When Sr2FeO4 in I4/mmm (double counting: following, bands: pbesol, kelvin: 600) is calculated with PBEsol+DMFT at 600 K, the DMFT magnetic-ion character of the band-edge states (lesser of the two edge values, 0 if there is no gap or a broad band defines it) is 0.00 %. When the (010) surface of InGa2BAs4 in Cm (7.8 Å film) is calculated with HSE06, the surface ionization potential is 5.39 eV. We ran r2SCAN on ZrNi6Al in P4/mmm ((110) biaxial strain, ε∥ = +3%, ε⊥ = 0) and found that its lowest zone-centre optic mode frequency (negative when imaginary) is 125.2 cm-1. When C7H16ClN3SSn in P-1 is calculated with r2SCAN+rVV10, the main component Vzz of the EFG tensor at Cl is 11.0 ×10²¹ V/m², the η of the EFG at Cl is 0.10, the abs(CQ) for Cl is 21.8 MHz and the max. NQR freq. (Cl) is 10.9 MHz. When CsRb2VTe4 in P212121 is calculated with r2SCAN+rVV10, the magnetic moment is 0.00 Bohr magnetons per atom. We ran r2SCAN on a Sr3Co2O4Cl2(101) slab in I4/mmm (t_film = 7.6 Å) and found that its calculated band gap is 0.00 eV. When Hf substituting for Gd in Gd2Sn2O7 in Fd-3m (1 in 8) is calculated with r2SCAN (remark: doubtful), the net spin magnetisation per cell is 48.78 Bohr magnetons and the maximum atom-resolved spin moment is 6.913 Bohr magnetons. When TbNiZn in P-62m is calculated with r2SCAN, the reflectivity for light of wavelength 450 nm is 57 %, the reflectivity for light of wavelength 550 nm is 53 %, the reflectivity for light of wavelength 633 nm is 57 % and the reflectivity for light of wavelength 650 nm is 57 %. We ran r2SCAN+SOC on C6H10Cl4N2Pt in P21/c and found that its valence-band spin-splitting energy is 0.00 meV, its coefficient α of the SOC-induced valence-band spin splitting is 0.00 eV Å, its conduction-band spin splitting is 0.00 meV and its spin-splitting coefficient αCB is 0.00 eV Å. We ran r2SCAN+rVV10 on Ta5Te8 in C2/m and found that its magnetization is 0.048 T and its spin polarization at EF is 57 %. When La2MoO6 in P21/c is calculated with r2SCAN, the elastic stiffness constant C46 is 4.4 GPa. When CdGaPS in R3m is calculated with r2SCAN, the shear modulus is 34.3 GPa, the Young's modulus (Y) is 88.9 GPa, the Poisson's ratio is 0.30, the theoretical density is 4.52 g/cm³, the B is 72.1 GPa and the universal anisotropy index (5G_V/GR + KV/KR − 6) is 0.71. We ran r2SCAN on Ba4Sr2Te5S in Cm and found that its V/N is 40.0 A^3/atom. When calcite (calcium carbonate) is calculated with BEEF-vdW, Reuss's bound, as under hydrostatic pressure, the bulk modulus B is 68 GPa. When it is measured, the bulk modulus is 73.5 GPa. We ran HISS+SOC on Hf3Ru2Cu in P4/mmm and found that its calculated band gap is 0.00 eV. We ran r2SCAN+rVV10 on La6GeSe4 in Cmcm and found that its electron occupation of the 5d subshell per lanthanum atom is 2.1, its normalized first moment of the occupied La 5d projected density of states about EF is -2.58 eV, its electron occupation of the 4f subshell per lanthanum atom is 0.2, its normalized first moment of the occupied La 4f projected density of states about EF is -2.10 eV, its electron occupation of the 4s subshell per germanium atom is 1.4 and its normalized first moment of the occupied Ge 4s projected density of states about EF is -7.85 eV. When AgWAsO6 in P-31c is calculated with r2SCAN, the average net Bader charge per Ag atom is 0.82 e, the average net Bader charge per W atom is 3.11 e, the average net Bader charge per As atom is 2.86 e and the average net Bader charge per O atom is -1.13 e. When Ti4GaGe7 in C2 is calculated with r2SCAN, the length of lattice vector a is 5.179 Å, the cell parameter along the b axis is 5.179 Å and the unit-cell edge length c is 14.49 Å. When HoRh2Ge2 in I4/mmm is calculated with r2SCAN, the unscreened Drude plasma frequency ħω_p is 4.18 eV, the minimum Drude plasma frequency over polarization directions is 3.48 eV, the lowest plasmon energy is 15.39 eV, the plasmonic FOM (−Re ε/Im ε) at 633 nm is 0.04, the αs (opaque sample) is 44 % and the luminous transmittance T_lum for a 10 nm thin film is 30 %. When Sc3IrIn3Si2 in P-62m is calculated with r2SCAN, the absorptive part of the interband relative permittivity at 0.5 eV is 9.3, the absorptive part of the interband relative permittivity at 0.75 eV is 7.1, the absorptive part of the interband relative permittivity at 1 eV is 16, the absorptive part of the interband relative permittivity at 1.25 eV is 19, the absorptive part of the interband relative permittivity at 1.5 eV is 20 and the absorptive part of the interband relative permittivity at 2 eV is 20. We ran HSE06 on L12 ZrPt3 in Pm-3m (+0.75% biaxial strain in the (001) plane) and found that its lowest zone-centre optic mode frequency (negative when imaginary) is 110.4 cm-1. We ran r2SCAN+SOC on KTlZrTe3 in P21/m and found that its valence-band spin-splitting energy is 0.00 meV, its coefficient α of the SOC-induced valence-band spin splitting is 0.00 eV Å, its conduction-band spin splitting is 0.00 meV and its spin-splitting coefficient αCB is 0.00 eV Å. When a Sr2Ru3O8(110) slab in C2/m (outermost layer O, subsurface O and Sr, from the bulk band edges) is calculated with HSE06, the surface ionization potential is 4.74 eV. We ran r2SCAN on Mg5Ta3N8 in R-3m and found that its main component Vzz of the EFG tensor at Ta is 11.5 ×10²¹ V/m², its η of the EFG at Ta is 0.05, its abs(CQ) for Ta is 878 MHz and its max. NQR freq. (Ta) is 188 MHz. We ran r2SCAN+rVV10 on a-Ge47Se30Te23 (remark: a learned potential made the glass; this method failed its lab check; its conductivities tend to be low) and found that its Allen–Feldman thermal conductivity κAF at T = 600 K is 0.182 W/(m K). When Al3Ga3Sb4As2 in P3m1 is calculated with PET-OMat-S (machine-learned potential), the lowest zone-centre optic mode frequency (negative when imaginary) is 31.09 cm-1. We ran r2SCAN+rVV10 on Cs2NpPu2S6 in C2/m and found that its main component Vzz of the EFG tensor at Cs is -12.4 ×10²¹ V/m², its η of the EFG at Cs is 0.06, its abs(CQ) for Cs is 1.03 MHz and its max. NQR freq. (Cs) is 0.220 MHz. We ran HSE06+SOC on hole transport in TiSnS3 in Pnma and found that its Seebeck coefficient at 600 K and a carrier concentration of 1e+18 cm⁻³ is 559 μV/K, its Seebeck coefficient at 600 K and a carrier concentration of 1e+19 cm⁻³ is 364 μV/K, its Seebeck coefficient at 600 K and a carrier concentration of 1e+20 cm⁻³ is 178 μV/K and its Seebeck coefficient at 600 K and a carrier concentration of 1e+21 cm⁻³ is 41 μV/K. When FeIrPdGa in F-43m is calculated with PBEsol (remark: doubtful: the cell is unstable against strain in DFT), the second-order elastic constant C11 is 194.8 GPa, the second-order elastic constant C12 is 225.8 GPa and the second-order elastic constant C44 is 94.42 GPa. We ran r2SCAN on a ScZrRu2(111) slab in Fm-3m and found that its surface formation energy is 2.48 J m-2. When Ag3SbS4 in I-42m is calculated with HSE06+SOC, the undoped Seebeck coefficient at 600 K in the density-of-states scattering model is -958 μV/K and the undoped Seebeck coefficient at 900 K in the density-of-states scattering model is -622 μV/K. We ran r2SCAN on Ba2Pt2In3Sn in Cm and found that its optical absorption per unit volume of a small spherical particle in water between 400 and 700 nm is 21 μm²/μm³ and its optical absorption per unit volume of a small spherical particle in water between 700 and 1350 nm is 6.9 μm²/μm³.